Simulation summary

Task: estimate the r2SCAN result for orthorhombic TaPd8Al2 (space group Immm).
Answer: quadrupole coupling size (Al) 3.75 MHz and highest NQR line (Al) 1.08 MHz

Task: estimate the r2SCAN+U result for trigonal K2U(PO4)2 (space group P-3).
Answer: mean electron effective mass 14.00 electron masses

Q: What does r2SCAN give for monoclinic Nd5As2O10Cl (space group C2/m)?
A: The electron density of states mass is 0.80 m_e, the effective density of conduction states at 300 K is 1.8e+19 per cm³, the distance to the next conduction band is 0.31 eV, the hole mass is 5.0 m_e, the hole density of states mass is 7.6 m_e and the effective density of valence states at 300 K is 5.3e+20 per cm³.

Q: What does r2SCAN+rVV10 give for C8H10Cd2N4O10S (space group P-1)?
A: The shear modulus is 9.6 GPa, the Young's modulus is 25.2 GPa, the Poisson ratio is 0.31, the density is 2.62 g/cm³, the hydrostatic bulk modulus is 16.9 GPa and the universal anisotropy index is 7.0.

Q: What does PBEsol+SOC give for NbPd14Ag (space group P4/mmm)?
A: The density of states within about 0.4 eV of the Fermi level is 1.125 states/eV per atom.

Q: What does r2SCAN+U give for Ag2CuFeO4 (space group P2/m) (at 300 K)?
A: The cubic forces at classical thermal displacements percent of harmonic is 18, the four phonon percent of heat carrying phonons scattering is 16 and the tunnelling percent of conductivity is 1.

Q: What does r2SCAN+SOC give for p-type conduction in rhombohedral CdInSbTe (space group R3m) (remark: The undoped crystal's own electrons and holes change the coefficient by 10 μV/K or more up to 10¹⁸ per cm³ at 600 K and up to 10¹⁹ at 900 K, and the second set's often at heavier doping and lower temperature too. Those values, of which some even have their sign reversed, hang on the gap, and on giving electrons and holes the same relaxation time. r2SCAN usually makes a gap too narrow. HSE06 gives these bands a gap of 0.55 eV)?
A: The highest power factor over relaxation time (300 K) is 4.2 ×10¹⁰ W/(m K² s), the highest power factor over relaxation time (600 K) is 13 ×10¹⁰ W/(m K² s) and the highest power factor over relaxation time (900 K) is 25 ×10¹⁰ W/(m K² s).

Task: estimate the r2SCAN result for fergusonite GdTaO4 (space group C2/c).
Answer: isochoric specific heat at 298 K 0.285 J/(g K)

Q: What does HSE06+D3 give for tetragonal CdSiSb2 (space group I-42d)?
A: The formation energy is 0.08 eV per atom.

Q: What does r2SCAN give for rhombohedral CuZrNS (space group R-3m)?
A: The energy above hull is 43 meV/atom, the cohesive energy is 5.61 eV/atom and the density is 5.85 g/cm³.

Q: What does r2SCAN give for orthorhombic LaPdGa2Si (space group Imm2)?
A: The density of states within about 0.2 eV of the Fermi level is 0.242 states/eV per atom, the Drude plasma energy (mean over directions) is 3.925 eV and the resistivity times mean free path, ρλ (mean over directions) is 22.54 10⁻¹⁶ Ω m².

Q: What does r2SCAN with HSE06 band edges give for O_i in rhombohedral KTlO2 (space group R-3m)?
A: The unpaired electrons (charge +1) is 1 and the unpaired electrons (charge 0) is 0.00.

Task: estimate the r2SCAN with HSE06 band edges result for interstitial H in AgBSe2 (space group I-42d) (in the growth that favours it most).
Answer: formation energy with Fermi level at valence band top (charge +1) 0.98 eV, formation energy with Fermi level at valence band top (charge 0) 2.06 eV and formation energy with Fermi level at valence band top (charge -1) 2.31 eV

Q: What does strained cells' stresses (r2SCAN+rVV10) give for tetragonal Cu2HgSiTe4 (space group I-42m) (temperature: 600, bands: hse06, carriers: holes, doping: 19)?
A: The longitudinal modulus, as AMSET was given it is 89 GPa.

Q: What does r2SCAN give for Cr2SiO5 (space group I41/amd)?
A: The net magnetic moment is 0.00 μB per atom.

Task: estimate the r2SCAN result for Na3MgAs (space group P4/nmm).
Answer: net magnetic moment 0.00 μB per atom

Q: What does r2SCAN give for La2IrSi (space group Amm2)?
A: The reflectance (450 nm) is 49 %, the reflectance (550 nm) is 50 %, the reflectance (633 nm) is 49 % and the reflectance (650 nm) is 49 %.

Q: What does r2SCAN+U+rVV10 shifted to the HSE06 gap give for monoclinic NaHgMnCl6 (space group C2/c)?
A: The refractive index at 589 nm (at 31° from a) is 1.86, the refractive index at 589 nm (at 36° from c) is 2.60 and the refractive index at 589 nm (at 10° from b) is 2.81.

Q: What does r2SCAN give for cubic Be2C (space group Fm-3m)?
A: The volume is 6.7 Å³ per atom.
In the lab, it shows a volume of 6.77 Å³/atom (diffraction).

Task: estimate the SevenNet-0 (machine-learned potential) result for orthorhombic Sc3AsSeS (space group Imm2) (biaxial ε∥ = -1%, (001) plane).
Answer: volume 19.6 Å³ per atom

Q: What does r2SCAN give for hexagonal ScAuSn (space group P6_3mc)?
A: The formation energy is -0.76 eV per atom.

Q: What does r2SCAN+rVV10 give for monoclinic CaC (space group C2/m)?
A: The plasma frequency is 3.26 eV, the rms Fermi velocity is 4.29 ×10⁵ m/s, the resistivity times mean free path is 21.0 ×10⁻¹⁶ Ω m², the lowest plasma frequency is 1.59 eV, the highest plasma frequency is 4.22 eV and the resistivity times mean free path along best axis is 13.2 ×10⁻¹⁶ Ω m².

Q: What does PET-MAD-S 1.6 (machine-learned potential) give for LiThNS (space group R-3m)?
A: The elastic constant C44 is 56.89 GPa, the Poisson's ratio (Hill average) is 0.253, the longitudinal speed of sound in a polycrystal is 4.791 km/s, the transverse speed of sound in a polycrystal is 2.754 km/s and the elastic Debye temperature is 348.8 K.

Task: estimate the optB88-vdW result for Ag2NiAl3 (space group P4/mmm).
Answer: volume 15.0 Å³ per atom